At the r2SCAN meta-GGA level, a (110) slab of cubic TbCu4Ag in F-43m (top layer 2 Cu, then TbCu2Ag) shows an electron work function of 4.30 eV. According to r2SCAN meta-GGA, a (210) slab of orthorhombic MgRh2IrSnGe in Pnma has an electron work function of 4.55 eV. According to GGA-PBEsol, a (001) slab of monoclinic Au8InSn2 in C2/m (19.3 Å thick layer) (remark: doubtful: the cells may differ in a second way, such as a distortion that only some of them made, so their differences needn't come from the stated change) has an electron work function of 4.56 eV. At the r2SCAN meta-GGA level, a (112) slab of orthorhombic SrPtIn4 in Cmcm (top layer In, then Pt) shows an electron work function of 3.77 eV. At the r2SCAN meta-GGA level, the (001) surface of Ba2PtZn3 in Fmmm (ending in 2 Ba over 2 Zn) shows an electron work function of 2.19 eV. At the r2SCAN meta-GGA level, a (101) slab of orthorhombic Pr2Pt4Al3 in Cmce shows an electron work function of 3.99 eV. At the r2SCAN+rVV10 level, a (10-10) slab of hexagonal Y2Fe3Al in P63/mmc (13.4 Å thick layer) shows an electron work function of 3.04 eV. According to r2SCAN meta-GGA, a (013) slab of orthorhombic MgAlSi in Pnma has an electron work function of 3.84 eV. According to r2SCAN meta-GGA, a (210) slab of orthorhombic EuPdCd in Pnma (top layer Pd, then Eu) has an electron work function of 3.22 eV. At the r2SCAN meta-GGA level, a (0001) slab of rhombohedral B4C (top layer 3 B, then C) shows an electron work function of 5.01 eV. At the HISS+SOC level, a (110) slab of cubic MgHfNiZn in F-43m (8.9 Å thick layer) shows an electron work function of 4.10 eV. At the r2SCAN meta-GGA level, a (001) slab of monoclinic Y2Ti3Si4 in P21/c (top layer Ti, then Y) shows an electron work function of 3.24 eV. According to r2SCAN meta-GGA, a (10-11) slab of hexagonal close-packed Tm has an electron work function of 3.27 eV. Experimentally, Tm (P63/mmc) has a work function of 3.1 eV (polycrystal, experimental value quoted from Rare Earth Metals and Alloys). At the r2SCAN meta-GGA level, a (001) slab of orthorhombic Sc4GeS2 in Cmcm (top layer Sc, then S, Sc and ScGe) shows an electron work function of 3.25 eV. At the r2SCAN meta-GGA level, a (001) slab of tetragonal Sc2Os in I4/mmm shows an electron work function of 3.30 eV. At the r2SCAN meta-GGA level, a (11-20) slab of hexagonal YNi2Al3 in P6/mmm (top layer half a layer of Al, then Al) shows an electron work function of 4.48 eV. At the r2SCAN meta-GGA level, a (110) slab of cubic Gd3ScO in Pm-3m (top layer half a layer of Gd, then GdScO) shows an electron work function of 2.94 eV. At the r2SCAN meta-GGA level, a (110) slab of tau-Ni20AlB14 (top layer half a layer of B, then Ni6AlB6) shows an electron work function of 4.91 eV. At the r2SCAN meta-GGA level, the (112) surface of Pt5SiSb in P4/mmm shows an electron work function of 5.19 eV. At the r2SCAN meta-GGA level, a (101) slab of tetragonal Sc2Mg2Ag in I4/mmm (top layer Ag, then Mg) shows an electron work function of 3.75 eV. According to DFT-LDA, a (210) slab of A15 Nb3Te has an electron work function of 4.23 eV. According to r2SCAN meta-GGA, the (100) surface of Ni4GeSi3 in P21/m (ending in half a plane of Ni over 2 Si) has an electron work function of 4.85 eV. According to r2SCAN meta-GGA, a (001) slab of orthorhombic V4Al5 in Fmmm has an electron work function of 4.53 eV. At the GGA-PBEsol level, a (100) slab of tetragonal Mg2LaZn4 in I4/mmm (3.5 Å thick layer) shows an electron work function of 4.01 eV.